Calculated properties

Task: estimate the r2SCAN+rVV10 result for C₁₈H₂₂CuN₄O₆ (P-1, #2).
Answer: energy above the convex hull 163 meV per atom, E_coh 4.84 eV per atom and crystal density 1.62 g/cm^3

Task: estimate the GAM result for A15 Cr₃Ru (Pm-3n, #223).
Answer: enthalpy of formation 0.3 eV per atom

Task: estimate the DFT-r2SCAN result for Ba₂Mg₆Zn (C2/m, #12).
Answer: average Bader volume of Ba 32.6 Å^3, average Bader volume of Mg 26.3 Å^3 and average Bader volume of Zn 42.8 Å^3

Task: estimate the r2SCAN+rVV10 result for K₂TcI₆ (P2₁/c, #14).
Answer: rms displacement u_rms of K along [100] at T = 298 K 0.228 angstrom, rms displacement of K along the b axis at 298 K 0.220 angstrom, r.m.s. amplitude of thermal vibration of K along the c-axis at T = 298 K 0.214 angstrom, rms displacement u_rms of Tc along [100] at T = 298 K 0.150 angstrom, rms displacement of Tc along the b axis at 298 K 0.153 angstrom and r.m.s. amplitude of thermal vibration of Tc along the c-axis at T = 298 K 0.150 angstrom

Q: What does r2SCAN+rVV10 give for Si(SO₄)₂ (C2/m, #12)?
A: The average Bader charge of Si is 3.34 e, the average Bader charge of S is 4.00 e and the average Bader charge of O is -1.42 e.

Task: estimate the r2SCAN+U result for Cr₂ReO₆ (P4₂/mnm, #136).
Answer: largest local moment 2.44 μ_B, saturation magnetic polarisation J_s 0.88 T and energy of the lowest non-ferromagnetic order relative to the ferromagnetic state 7 meV per magnetic atom
Experiment gives Cr2ReO6 (P42/mnm) an ordered moment of 1.63 μB (for Cr, 2 K, neutron powder diffraction).

Q: What does r2SCAN+rVV10 give for EuMn₂O₈ (P-3m1, #164)?
A: The volume-specific absorption cross-section σ_abs/V of a small sphere in H₂O (400–700 nm) is 9.8 μm²/μm³ and the volume-specific absorption cross-section σ_abs/V of a small sphere in H₂O (700–1350 nm) is 3.6 μm²/μm³.

Task: estimate the DFT-HSE06 result for LaY₂O₄ (Cmcm, #63) (-1.5% biaxial strain in the (001) plane).
Answer: cell volume per atom 14 Å3/atom

Q: What does DFT-PBEsol give for Rb4HClBr2 (P2/m) (-3% uniaxial strain along [001])?
A: The lowest Γ-point phonon frequency excluding acoustic modes (imaginary reported as negative) is 33.14 1/cm.

Q: What does DFT-r2SCAN give for Cd2GeP4 (Pnma) (at 300 K)?
A: The frequency below which phonons contribute 50% of κ_L is 36 1/cm and the frequency below which phonons contribute 90% of κ_L is 114 1/cm.

Q: What does r2SCAN+rVV10 shifted to the HSE06 gap give for C₁₁H₁₁BrN₂O₂ (P2₁, #4)?
A: The zero-frequency electronic refractive index is 1.73, the optical dielectric constant is 2.98, the refractive index at 589 nm is 1.76, the Δn (long-wavelength limit) is 0.129, the birefringence at 589 nm is 0.146 and the Abbe coefficient is 30.

Q: What does DFT-HSE06 give for Ag₆Mn₃Cl₁₄ (P3, #143)?
A: The calculated band gap in one spin channel is 4.19 eV.

Q: What does DFT-HSE06 give for F on S's site in Mg2Ga2SeS4 (P-3m1) (site 2d at 1/3 2/3 0.81)?
A: The (+/-) level relative to the valence band maximum is 0.73 eV and the (+/-) level's depth below the conduction band minimum is 0.61 eV.

Task: estimate the LDA+SOC result for ScHfZn₄ (P4/mmm, #123).
Answer: density of states N(E) averaged over approximately E_F ± 0.2 eV 0.697 states/eV per atom

Task: estimate the r2SCAN+rVV10 with HSE06 band edges result for Te vacancy in Ag2SnTe2Se (Cmc21) (in the growth that favours it most) (remark: further charges may be stable).
Answer: defect formation energy E^f for a mid-gap Fermi level 0.97 eV

Q: What does r2SCAN+rVV10 give for Na₂PuSnCl₈ (P2/m, #10)?
A: The net spin moment is 0.0 μ_B/atom.